Q: What does the learned potential PET-OMATPES, at its own relaxed structure and not DFT's give for Ni3AlAs2 (Cmcm)?
A: The mean atomic volume of the MLFF-optimized structure is 13.84 Å3/atom, the MLFF-predicted E$_{form}$ after MLFF relaxation is -0.346 eV per atom and the ML-potential decomposition energy (negative if stable, all structures relaxed with the same potential) is 84 meV per atom.

Q: What does the learned potential PET-MAD, at its own relaxed structure and not DFT's give for triclinic As2 S3 (P$\bar{1}$, no. 2)?
A: The mean atomic volume of the MLFF-optimized structure is 26.63 Å3/atom, the MLFF-predicted E$_{form}$ after MLFF relaxation is -0.159 eV per atom and the ML-potential decomposition energy (negative if stable, all structures relaxed with the same potential) is -16 meV per atom.
As measured, it has a volume of 24.42 Å³/atom (diffraction). As measured, As2 S3 (α, orpiment, P21/c) has a formation enthalpy of -85.8 kJ/mol (298.15 K).

Task: estimate the the learned potential PET-MAD, at its own relaxed structure and not DFT's result for monoclinic Ga1 S3 Sr1 (P2$_{1}$/c, no. 14).
Answer: mean atomic volume of the MLFF-optimized structure 23.50 Å3/atom, MLFF-predicted E$_{form}$ after MLFF relaxation -1.401 eV per atom and ML-potential decomposition energy (negative if stable, all structures relaxed with the same potential) 63 meV per atom